[PET-OMAD-S (machine-learned potential)] zircon-type yttrium vanadate (remark: without LO-TO splitting): highest zone-center phonon = 889 cm-1 [experiment: highest zone-centre phonon = 892 cm⁻¹ (Raman scattering)]
[vdW-DF-cx] cubic PbCd2 (Fm-3m) (remark: without LO-TO splitting): highest zone-center phonon = 100 cm-1
[DFT-PBEsol] hexagonal Mg2Pd4YCa (P-6m2) (remark: without LO-TO splitting): highest zone-center phonon = 280 cm-1
[DFT-r2SCAN] rhombohedral CdPb6STe6 (R3m), biaxially strained by +0.75% in the (0001) plane (remark: without LO-TO splitting): highest zone-center phonon = 186 cm-1
[PET-OMAD-S (machine-learned potential)] orthorhombic Au2TlNaI4 (I222) (remark: doubtful: it relaxed to a cell whose proportions differ from the given one's by over 8%; without LO-TO splitting): highest zone-center phonon = 193 cm-1
[PET-OMat-S+D3(BJ) (machine-learned potential)] triclinic C2F6O3 (P-1) (remark: without LO-TO splitting): highest zone-center phonon = 1222 cm-1
[DFT-r2SCAN] layered lithium manganese dioxide (remark: not the ground state; without LO-TO splitting): highest zone-center phonon = 618 cm-1 [experiment: LiMnO2 (Pmmn): highest zone-centre phonon = 657 cm⁻¹ (powder, Raman)]
[BEEF-vdW] orthorhombic Al2PtIr (Cmme) (remark: without LO-TO splitting): highest zone-center phonon = 402 cm-1
[DFT-HSE06] rhombohedral SnZnCl6 (R-3) (remark: without LO-TO splitting): highest zone-center phonon = 318 cm-1
[r2SCAN+U] monoclinic Fe3O10P2 (P21/c) (remark: without LO-TO splitting): highest zone-center phonon = 1142 cm-1
[DFT-r2SCAN] Cu3Au-type RhMn3 (remark: without LO-TO splitting): highest zone-center phonon = 267 cm-1
[r2SCAN+U] low-temperature tetragonal NiLa2O4 (remark: without LO-TO splitting): highest zone-center phonon = 687 cm-1